| formula | space group | system | method | volume [Å³ per atom] | experimental value |
|---|---|---|---|---|---|
| CsRb2 | I4/mmm | - | r²SCAN | 103.8 | - |
| triclinic Ti8O11 | No. 1 | - | r2SCAN+U | 10.9 | - |
| tetragonal Ta2WIr | No. 123 | - | GGA-PBE | 16.7 | - |
| AlB2-type MgB2 | P6/mmm | +0.8% uniaxial strain along [0001] | CHGNet 0.3.0 (machine-learned potential) | 9.7 | unstrained MgB2 (P6/mmm): volume 9.68 Å³/atom (diffraction) |
| LuZn2SbO6 | R3 | - | r²SCAN | 11.7 | - |
| orthorhombic Pb2IBr2Cl | No. 26 | - | r2SCAN+rVV10 | 30.1 | - |
| Ti | P6/mmm | - | PET-OMAD-S (machine-learned potential) | 16.5 | Ti (P63/mmc): volume 17.66 Å³/atom (diffraction) |
| rhombohedral Sb | R-3m | - | GGA-PBEsol | 29.8 | volume 30.20 Å³/atom (diffraction) |